- PtSTe (010) surface (#11), d_slab = 13.6 Å: HSE06 hybrid DFT work function 5.09 eV
- LaMnPtGe2 (#119), -1% equibiaxial strain in (001): HSE06 hybrid DFT calculated band gap 0.00 eV
- glassy PbO-Bi2O3-SiO2 (22.9 mol% SiO2 and 19.4 mol% Bi2O3, balance PbO): r2SCAN+rVV10 (remark: a learned potential made the glass; the cells have voids) Cahill-Pohl minimum thermal conductivity at 300 K 0.37 W/(m K), Cahill-Pohl minimum thermal conductivity at high temperature 0.38 W/(m K), longitudinal speed of sound 2.35 km/s, transverse speed of sound 1.26 km/s
- Ca2Pd3Ga9 (#15): r2SCAN meta-GGA calculated band gap 0.00 eV
- SrHf3As4 (#194): r2SCAN meta-GGA states at the Fermi level 0.29 per eV per atom
- Tl7SbH12 (#6): r2SCAN meta-GGA states at Fermi level with spin-orbit coupling 0.18 per eV per atom
- MoNi3/β-Ga2O3(001): r2SCAN meta-GGA interface energy 2.20 J/m²
- Pb(111) on CaF2(111) (fluorite structure): r2SCAN+rVV10 with HSE06 band edges electron barrier 3.66 eV
- BaSi0.5Ge0.5O3 (#19), disordered solid solution: r2SCAN meta-GGA mixing energy 2.9 meV/atom, interaction parameter 0.059 eV per shared site, density 4.72 g/cm³, volume above Vegard's law 0.0 %
- Tl substituting for Si at the interface between GaP and the Si(001) substrate, 1.69×10¹⁴ atoms/cm²: HSE06 hybrid DFT segregation energy (from the interior of Si) -0.70 eV
- Ba2InO3Cl (#129), evaluated at temperature T = 300 K: r2SCAN meta-GGA frequency below which heat is carried in 100 nm grains (50%) 58 cm-1, frequency below which heat is carried in 100 nm grains (90%) 326 cm-1
- Ca2VO4 (#227): HSE06 hybrid DFT calculated least direct gap 2.69 eV, density 3.52 g/cm³, energy above competing phases 123 meV/atom
- Sr3CaRh (#12): r2SCAN meta-GGA plasma frequency 2.41 eV, rms Fermi velocity 3.93 ×10⁵ m/s, resistivity times mean free path 34.7 ×10⁻¹⁶ Ω m², lowest plasma frequency 2.32 eV, highest plasma frequency 2.55 eV, resistivity times mean free path along best axis 30.8 ×10⁻¹⁶ Ω m²
- La2NiPtN (#123): r2SCAN meta-GGA unscreened plasma energy of free electrons 4.24 eV, least unscreened plasma energy over polarisations 3.99 eV, lowest plasmon 7.87 eV, sunlight absorbed by an opaque piece 49 %, daylight through a 10 nm film 32 %, width of hyperbolic range 0.00 eV
- Ba3In2MoO9 (Immm), at 300 K: r2SCAN meta-GGA lattice thermal conductivity (a) 2.4 W/(m K), lattice thermal conductivity (b) 2.6 W/(m K), lattice thermal conductivity (c) 2.2 W/(m K)
- CdHg2Se3 (Cc), (010) surface, 13.0 Å film: HSE06 hybrid DFT (remark: doubtful: it includes the strain energy of another functional's geometry) surface energy 0.22 J/m2
- K2CoPd2O6 (C2/m): r2SCAN+U nearest neighbours (Pd–O) 2.03 Å, nearest neighbours (Co–O) 2.10 Å, nearest neighbours (K–O) 2.67 Å
- B2AsP (120) surface (#33): r2SCAN+rVV10 surface energy 1.61 J/m2
- GeBiGaTe4 (#160), nanosheet, 1 monolayer: DFT-LDA calculated band gap 0.00 eV
- Ba2Rh3PdSb4 (P-4m2): r2SCAN meta-GGA interband ε2 (3 eV) 6.6, interband ε2 (5 eV) 8.5
- Ni5In3 (Cmmm): HSE06 hybrid DFT energy of formation -0.11 eV/atom
- Ti3VSiC2 (#63): r2SCAN meta-GGA energy of formation -0.87 eV/atom
- Mn3Co4Ge (#139): PBEsol+DMFT at 600 K with a fixed double counting magnetic ions' share of the states at the poorer edge of the gap by DMFT, taken as 0 if there is no gap or a wide band sets it 0.00 %
- Cs3Y2I9 (#194): r2SCAN+rVV10 (remark: elastically unstable) elastic constant (C11) 24.4 GPa, elastic constant (C12) 8.9 GPa, elastic constant (C13) 5.8 GPa, elastic constant (C33) 22.5 GPa, elastic constant (C44) -1.9 GPa
- YScRhCu (F-43m): r2SCAN meta-GGA elastic constant (C11) 156 GPa, elastic constant (C12) 79.9 GPa, elastic constant (C44) 29.4 GPa
- EuSbO4 (#14): r2SCAN meta-GGA mean on site force constant (Eu) 214 N/m, mean on site force constant (Sb) 546 N/m, mean on site force constant (O) 212 N/m
- cubic CaO(100)/orthorhombic CdP2(100) heterojunction: r2SCAN+rVV10 with HSE06 band edges valence offset (film less substrate) -1.08 eV, conduction offset (film less substrate) 2.11 eV
- Y4Pd3Si (#25): r2SCAN+rVV10 net moment 0.00 μB/atom
- SrMn2(PO4)2 (P-1): r2SCAN+U effective density of valence states at 300 K 6.9e+20 per cm³, distance to the next valence band of its spin 0.00 eV, distance to the valence top of the other spin 0.07 eV
- Au4Ag5 (#139): GGA-PBEsol energy of formation -0.05 eV/atom
- CaNi4O8 (#166): PBEsol+DMFT at 600 K magnetic ions' share of the states at the poorer edge of the gap by DMFT, taken as 0 if there is no gap or a wide band sets it 0.00 %
- KTaO3 (Pm-3m), started as Pm-3m: optB88-vdW shear modulus (Hill average) 127.8 GPa, Young's modulus (Hill average) 314.1 GPa, elastic constant C11 431.2 GPa, elastic constant C12 73.89 GPa, elastic constant C44 101.9 GPa; vs experiment: shear modulus 124 GPa, Young's modulus 316 GPa, C11 434.4 GPa (cubic perovskite, single crystal, Brillouin scattering), C12 103 GPa (cubic, single crystal, 298 K), C44 109 GPa (cubic, single crystal, 298 K)